Calculated properties

| Crystal | Space group | Case | experimental value | Functional | Result |
|---|---|---|---|---|---|
| C-doped WS₂ (10^15.6 cm⁻³) grown at 900 °C with an anion share of 1 | - | - | - | VASP (PBEsol) | log10 of the holes per cm³ 10.43; supersaturation 0.903 eV |
| B1 CaSe | - | - | - | MACE-MPA-0+D3(BJ) (machine-learned potential) | volume 25.6 Å³ per atom |
| NaSnP | R3m, #160 | - | - | r²SCAN+rVV10 | energy above competing phases 26 meV/atom |
| BaTeO₃ | Pna2₁, #33 | - | BaTeO3 (P21/m): optical gap = 3.8 eV (from a Tauc plot for direct transitions, at an unstated temperature, by diffuse reflectance, on a powder) | DD-r²SCANH with spin-orbit coupling | computed band gap 5.12 eV |
| BeTe | F-43m | at 1 GPa | BeTe (F-43m) at ambient pressure: smallest direct gap = 4.1 eV (298 K) | GLLB-SC | computed smallest direct gap 4.820 eV |
| LaIr₃Zn₂ | P6/mmm, #191 | - | - | r²SCAN | density 13.46 g/cm³; cohesive energy 5.22 eV/atom; states at Fermi level 0.64 per eV per atom |
| Na₄ZnP₂ | R-3m, #166 | - | - | r²SCAN | electronic permittivity 5.00 |
| Tl₃BiTe₃ | R3m, #160 | - | - | HSE06 | computed band gap 0.75 eV |